Calculated properties

| formula | space group | case | functional | remark | result | lab value |
|---|---|---|---|---|---|---|
| SnS | - | sheet | PET-OMat-S (machine-learned potential) | - | lowest optical-branch frequency at the BZ center (negative for an imaginary mode) 52.19 cm^-1 | - |
| W₂O₃(BO₃)₂ | Pc | - | DFT-r2SCAN | - | mean atomic volume 14.8 Å3/atom | - |
| YRhBi intermetallic | F4̄3m | - | linear response in PBEsol | - | electron-phonon coupling constant λ 0.53 | - |
| RbBF₄ | I4̄2m | - | DFT-HSE06 | - | theoretical band gap E_g 9.94 eV | - |
| Tl2SrF4 | Pbam | - | DFT-PBE | - | net magnetic moment μ 0.00 μB per atom | - |
| TlMg₂TaO₆ (thallium magnesium tantalum oxide) | R3 | - | r2SCAN, averaged at 300 K | - | direction-averaged hole mass 2.23 m_e | - |
| AgAl₆ intermetallic | R3̄ | - | PET-MAD-S 1.6 (machine-learned potential) | without LO-TO splitting | ω_max(Γ) 323 cm^-1 | - |
| α-quartz SiO₂ | - | +1% biaxial strain in the (0001) plane | DFT-PBEsol | without LO-TO splitting | ω_max(Γ) 1143 cm^-1 | unstrained SiO2 (P3221): highest zone-centre phonon 1157 cm⁻¹ (1.5 K, infrared reflectivity fit) |
| hexagonal diamond Si | P6₃/mmc | +0.8% uniaxial strain along [11-20] | DFT-PBEsol | - | lowest optical-branch frequency at the BZ center (negative for an imaginary mode) 93.65 cm^-1; mean phonon thermal conductivity κ_ph at a temperature of 300 K 96.81 W/(m·K); lattice thermal conductivity perpendicular to the c axis at 300 K 103.8 W/(m·K); κ_l,avg (300 K, no isotope scattering) 101.3 W/(m·K) | unstrained Si (diamond, Fd-3m): thermal conductivity 1.5 W/(cm K), thermal conductivity 1.48 W/(cm K) (300 K) |
| SmBiV2O8 | Pmma | no spin | DFT-r2SCAN | - | mean atomic volume 14.2 Å3/atom | - |
| Ta₄MnB₅ (tantalum manganese boride) | Cmcm | compare: mixture | LDA against the same mixture | - | LDA energy relative to the mixture of competing phases 42 meV/atom | - |
| Ba2AuBi6 | Fm-3m | - | r2SCAN+rVV10 | - | shear modulus μ 7 GPa; E 20 GPa | - |
| BaSn₂O₃ (barium tin oxide) | R3̄m | - | DFT-HSE06 | - | theoretical E_g (direct) 1.25 eV; theoretical E_g^SOC 1.16 eV | - |
| Cs₂Pb₂S₃ (cesium lead sulfide) | I2₁3 | - | r2SCAN+rVV10 | - | E_form -0.93 eV/atom | - |
| L21 Ru₂MnSb | - | - | DFT-PBE | - | net magnetic moment μ 1.01 μB per atom | - |
| NaFe₁₁O₁₆ (sodium iron oxide) | Cm | - | r2SCAN+U | - | mean atomic volume 11.0 Å3/atom | - |
| rock-salt YAs | Fm-3m | -4.5% biaxial strain in the (001) plane, other dimensions held | DFT-PBEsol | doubtful | basal-plane Drude plasma energy ħω_p 3.017 eV | - |
| CaPdHg2 | Fm-3m | - | DFT-r2SCAN | - | crystal density 10.70 g/cm3; formation energy ΔE_cp relative to the most competing phases 82 meV/atom; cohesive energy of the solid 2.25 eV/atom; density of states at the Fermi level 0.37 per eV per atom | - |
| BaSrZr₂O₆ (barium strontium zirconium oxide) | Imm2 | chlorine on the oxygen site (site 2 of 3), 16.7% Cl | DFT-PBEsol | - | unit cell dimension a 5.874 Å; unit-cell edge length b 9.083 Å; unit-cell parameter c 5.883 Å; average nearest-neighbor distance at the 2-coordinate dopant site 2.607 Å; per-atom volume change ΔV/V_0 10.65 % | - |
| chalcopyrite CuAlTe₂ | - | - | HSE06, on the structure from r2SCAN+rVV10 | - | high-frequency dielectric constant (HSE06) 7.80 | - |
| layered LiRhO₂ | R3̄m | - | DFT-PBEsol | without LO-TO splitting | ω_max(Γ) 506 cm^-1 | - |
| Ni₃Cu₃Sn₂ intermetallic | Amm2 | - | RPBE | - | N(E) within ~0.2 eV of E_F 0.566 states/eV per atom | - |
| CrB-type CaSi | - | - | optB88-vdW | - | N(E) within ~0.2 eV of E_F 0.415 states/eV per atom | - |
| Cs2NiFeO4 | Cm | - | r2SCAN+rVV10 | - | crystal density 5.21 g/cm3; formation energy ΔE_cp relative to the most competing phases 32 meV/atom; cohesive energy of the solid 4.42 eV/atom | - |
| ZrSeTe | - | sheet | DFT-HSE06 | - | theoretical band gap E_g 0.96 eV | - |
| Sn₃Ge₂SiN₈ | Pm | - | DFT-PBEsol | doubtful | ⟨ε_∞⟩ 5.722; n_avg (long-wavelength limit, mean over directions) 2.392 | - |
| cubic BN | - | - | r2SCAN, of the electrons alone | - | optical birefringence 0.000; refractive index (RI) 2.109 | refractive index 2.12 (cubic); BN (hexagonal layered (hBN), P63/mmc): size of the birefringence 0.9 (single crystal, at 250 nm, optically negative, imaging spectroscopic ellipsometry) |
| YNbCo2Ge4 | Immm | - | DFT-r2SCAN | - | E_form -0.45 eV/atom | - |
| UOF₂ | Cmcm | - | r2SCAN+rVV10 | - | crystal density 9.92 g/cm3; cohesive energy of the solid 6.55 eV/atom | - |
| Ba₃FeO₅ (barium iron oxide) | Ibam | - | r2SCAN+U | - | crystal density 5.83 g/cm3; formation energy ΔE_cp relative to the most competing phases 12 meV/atom | - |
| tetragonal LaOF | - | - | DFT-HSE06 | - | E_form -3.92 eV/atom | LaOF (R-3m): formation enthalpy -1211 kJ/mol, or -4.184 eV/atom (powder, 298 K, oxide melt drop solution calorimetry) |
| BiSeI | Pnma | - | DFT-HSE06 | - | theoretical E_g (direct) 2.22 eV | BiSeI (Pnma): smallest direct gap 1.39 eV (film, room-temperature photoluminescence peak) |